Computed values

## 1T-RhTe2 [P-3m1]
rev-vdW-DF2 results
cell volume per atom: 24.2 Å³/atom
experimental value: RhTe2 (Pa-3): volume = 22.27 Å³/atom (diffraction)

## cubic VFeSb, -1.6% (001) biaxial strain
DFT-PBEsol results
cell volume per atom: 15.3 Å³/atom

## C3H11N6O3PS2 [P-1]
r2SCAN+rVV10 results
cell volume per atom: 10.1 Å³/atom

## SnSiC [P-3m1]
HSE12s results
cell volume per atom: 17.6 Å³/atom

## orthorhombic strontium pyrotantalate [Cmcm, orthorhombic], P = 10 GPa
SevenNet-0+D3(BJ) (machine-learned potential) results
cell volume per atom: 13.1 Å³/atom
experimental value: Sr2Ta2O7 (Cmc21) at ambient pressure: volume = 13.84 Å³/atom (diffraction)

## Sr3TiAl2O9 [P-3m1], +1% biaxial strain in the (0001) plane
DFT-r2SCAN results
cell volume per atom: 11.4 Å³/atom

## orthorhombic BaCu2SiS4 [I222, orthorhombic]
r2SCAN+rVV10 results
cell volume per atom: 21.7 Å³/atom

## Hf3InB4 [P-6m2]
DFT-r2SCAN results
cell volume per atom: 12.9 Å³/atom